As measured, Bi2Te3 (R-3m) has an optical gap of 0.2 eV (infrared transmission and reflection). With G₀W₀@HSE06, we obtain for rhombohedral Bi2Te3 in R-3m, No. 166 (using the r2SCAN-rVV10 relaxed structure) a computed band gap of 0.93 eV.

Calculations on CNb2STe in Cm, No. 8 with rev-vdW-DF2 yield a computed band gap of 0.00 eV.

Calculations on Ga2Al5P4Bi3 in R3m with DFT (PBEsol) yield a computed band gap of 0.00 eV.

With r2SCAN meta-GGA, we obtain for AlBe2Ge2N5 in P2_1, No. 4 a computed band gap of 4.00 eV.

Calculations on K3Sb2Sm in I-42d, No. 122 with HSEsol (remark: 4f levels left out) yield a computed band gap of 1.70 eV.

Calculations on As24BeMg11Si12 in P1, No. 1 with r²SCANh yield a computed band gap of 1.95 eV.

Calculations on scheelite-type NaO4I in I41/a (+1% biaxial strain in the (001) plane, other dimensions held) with HSE06@PBE yield a computed band gap of 3.94 eV.

Calculations on TlPb2OsO6 in P21/c with HSE06 hybrid DFT yield a computed band gap of 0.00 eV.

Calculations on BaInLiO3 in P2_1/m, No. 11 with r2SCAN meta-GGA yield a computed band gap of 3.38 eV.

Calculations on Al2Na2S6Si in Cc, No. 9 with HSE06 hybrid DFT yield a computed band gap of 4.32 eV.

Calculations on MgSe5Zn4 in I-4m2, No. 119 (in the MgZn4S5 lattice) with RS-DDH+SOC yield a computed band gap of 3.26 eV.

With r2SCAN meta-GGA, we obtain for BInSb2 in P-4m2, No. 115 ([001] axis strained uniaxially by +1.6%) a computed band gap of 0.00 eV.

With r2SCAN meta-GGA, we obtain for Ga2Mg3PtY3 in P-62m, No. 189 a computed band gap of 0.00 eV.

Calculations on CaCu2Mg in R-3m, No. 166 with r2SCAN meta-GGA yield a computed band gap of 0.00 eV.

With HSE06 hybrid DFT, we obtain for KMg2P2Rb in P4mm, No. 99 a computed band gap of 2.43 eV.

Calculations on Li4MnO6Si in C2, No. 5 with HSE06 hybrid DFT yield a computed band gap of 4.38 eV.

Calculations on O6PuTa in C2/m, No. 12 with r2SCAN meta-GGA yield a computed band gap of 1.36 eV.

Calculations on CsF2FeHO4P in C222_1, No. 20 with HSE06 hybrid DFT yield a computed band gap of 4.34 eV.

Calculations on CaSc2Pd3 in P4/mmm with DFT-LDA yield a computed band gap of 0.00 eV.

Calculations on Hf2NbTe6 in C2/m, No. 12 with HSE06+D3(BJ) yield a computed band gap of 0.00 eV.

Calculations on a (010)-oriented surface of C2OZr3 in C2/m, No. 12 (9.8 Å thick) with AM05 yield a computed band gap of 0.00 eV.

With r2SCAN meta-GGA, we obtain for F7RhY in P2_1/c, No. 14 a computed band gap of 0.53 eV.

With HSE06 hybrid DFT, we obtain for WF5 in C2/c a computed band gap of 1.69 eV.

With HSEsol, we obtain for InPdSb4 in P4/mmm, No. 123 a computed band gap of 0.00 eV.

Calculations on K2NiF4-type Ca2O4Si with GW (G₀W₀@r²SCAN) yield a computed band gap of 7.45 eV.

With HSE06 hybrid DFT, we obtain for AsIn4N3 in Pm, No. 6 a computed band gap of 0.00 eV.

Experiment gives Ga2Te5 (I4/m) a smallest direct gap of 1.36 eV (film, optical absorption corrected for scattering). Calculations on Ga2Te5 in I4/m with GW (G₀W₀@r²SCAN) yield a computed band gap of 1.63 eV.

Calculations on CMgSn3 in Pm-3m, No. 221 with HSE06 hybrid DFT yield a computed band gap of 0.00 eV.

With HSE06 hybrid DFT, we obtain for CuInSe8W2 in C2/c, No. 15 a computed band gap of 0.00 eV.

Experiment gives LaVO4 (monoclinic monazite, P21/c) a band gap of 3.5 eV (powder). Calculations on LaVO4 in I41/a with r2SCAN meta-GGA yield a computed band gap of 3.51 eV.

With HSE06 hybrid DFT, we obtain for Ba2Bi2O2Se3 in C2/m a computed band gap of 1.94 eV.

With HSE12s, we obtain for BaLa2O4 in Cmcm, No. 63 a computed band gap of 4.18 eV.